DFT results

(0001)-oriented Ba₃C₃IrN₃ surface (#176), outermost layer Ba3C3IrN3, subsurface Ba3C3IrN3; DFT-r2SCAN; height of occupied surface states above the valence-band maximum (VBM): 0.38 eV; mean of the two principal surface stresses (tension positive): 0.7 N/m
AlSiTe3 (P-31m); r2SCAN with spin–orbit coupling (remark: The undoped crystal's own electrons and holes change the coefficient by 10 μV/K or more up to 10¹⁸ per cm³ at 900 K, and the second set's often at heavier doping and lower temperature too. Those values hang on the gap, and on giving electrons and holes the same relaxation time. r2SCAN usually makes a gap too narrow. HSE06 gives these bands a gap of 1.47 eV); intrinsic S_aa(600 K): -164 uV/K; intrinsic S_aa(900 K): -309 uV/K; Seebeck coefficient S_c of the undoped material at 600 K: -640 uV/K; Seebeck coefficient S_c of the undoped material at 900 K: -304 uV/K
AsHf₄Ir (#124); DFT-r2SCAN; Im ε_inter at ħω = 0.5 eV: 83; Im ε_inter at ħω = 0.75 eV: 46; Im ε_inter at ħω = 1 eV: 31; Im ε_inter at ħω = 1.25 eV: 32; Im ε_inter at ħω = 1.5 eV: 28; Im ε_inter at ħω = 2 eV: 17
Au₇Rb₄Sn₂ (#166); DFT-r2SCAN; V/N: 30 A^3/atom [measured: volume = 29.88 Å³/atom (diffraction)]
AlCuGa (#129); DFT-r2SCAN; mean Bader basin volume V_Bader of Cu: 21.2 Å3; mean Bader basin volume V_Bader of Ga: 16.8 Å3; mean Bader basin volume V_Bader of Al: 9.1 Å3
Ag₂HgS₄Si (#121), Va_Ag center; r2SCAN with HSE06 band edges; ε(0/-) − E_v: 0.09 eV; E_c − ε(0/-): 1.44 eV
BaSe₄SiSr (#11); r2SCAN+rVV10; K_0: 35 GPa
Ga₃MnNi₁₂ (#123); DFT-r2SCAN; number of 4p electrons per gallium atom in filled states: 2.5; centre of gravity of the occupied Ga 4p states with respect to the Fermi energy: -4.35 eV
(0001)-oriented AgSTeY surface (#166), outermost layer S, subsurface Y, from the bulk band edges; r2SCAN+rVV10; VBM depth below vacuum: 5.7 eV
RbSeH·H₂O (#36); r2SCAN+rVV10; theoretical band-gap energy: 3.5 eV
F₄RbSc (#63); DFT-r2SCAN; Rb-site V_zz: 5.23 ×10²¹ V/m²; EFG asymmetry (Rb): 0.06; Rb NQCC (absolute value): 16.9 MHz; highest Rb NQR frequency: 8.45 MHz; Sc-site V_zz: 2.46 ×10²¹ V/m²; EFG asymmetry (Sc): 0.55
AgBi₂Fr₅ (#166); r2SCAN+rVV10; number of 4d electrons per silver atom in filled states: 9.9; occupied Ag 4d band center relative to the valence band maximum: -4.11 eV; number of 6s electrons per bismuth atom in filled states: 1.8; occupied Bi 6s band center relative to the valence band maximum: -9.64 eV; number of 6p electrons per bismuth atom in filled states: 4.6; occupied Bi 6p band center relative to the valence band maximum: -0.75 eV